Computed values

GGA-PBE run on thiospinel nickel cobalt sulphide finished: density = 4.97 g/cm³, energy above competing phases = -22 meV/atom, cohesive energy = 4.34 eV/atom, states at Fermi level = 0.46 per eV per atom
r²SCAN run on YMn2GeSi (space group I4mm) finished: volume = 17 Å³ per atom
GGA-PBE run on Pt2Al3 (space group P-3m1), -3% biaxial strain in the (0001) plane finished: density of states within about 0.2 eV of the Fermi level = 0.166 states/eV per atom
r²SCAN+U run on CrRuF8 (space group P-1) finished: density = 4.06 g/cm³, energy above competing phases = 124 meV/atom
r²SCAN+rVV10 run on PdTe2I6 (space group P-1) finished: formation energy = -0.2 eV per atom
GGA-PBE run on hcp elemental lithium (space group P63/mmc), ε = +3% along [0001], all other strain components zero finished: resistivity times mean free path, ρλ (in the basal plane) = 9.303 10⁻¹⁶ Ω m², resistivity times mean free path, ρλ (along c) = 10.79 10⁻¹⁶ Ω m²
PBE+D3(BJ) run on zinc-blende GaN (space group F-43m) finished: volume = 12 Å³ per atom [measured: GaN (P63mc): volume 11.52 Å³/atom (diffraction)]
r²SCAN run on CuY2NaSe4 (space group R3m) finished: density = 4.96 g/cm³, energy above competing phases = 15 meV/atom, cohesive energy = 4.62 eV/atom
EAM (force field) run on hcp Ag (space group P63/mmc), +1% biaxial strain in the (0001) plane, other dimensions held finished: energy relative to the unstrained cell = 2.510 meV/atom, mean in-plane stress, positive in tension = 2.252 GPa
HSE06+D3 run on AgAu3I4 (space group C2/m) finished: formation energy = 0.0 eV per atom
rev-vdW-DF2 run on GaAlPSb (space group R3m) finished: volume = 25 Å³ per atom
HSE06, of the electrons alone, at long wavelengths run on TaInSr2O6 (space group I4/m) finished: birefringence = 0.021, refractive index = 1.979
r²SCAN run on ScLiS2 (space group Pm) finished: formation energy = -2.0 eV per atom
DD-r²SCANH with spin-orbit coupling run on Ti2LaKO6 (space group I-42m) finished: excess of the least direct gap over the band gap by DD-r2SCANH = 0.00 eV
r²SCAN run on zirconium monohydride (space group P42/m) finished: density = 6.14 g/cm³, energy above competing phases = 65 meV/atom, cohesive energy = 4.43 eV/atom, states at Fermi level = 0.29 per eV per atom
vdW-DF-cx run on matlockite-type CaIF (space group P4/nmm) finished: volume = 24 Å³ per atom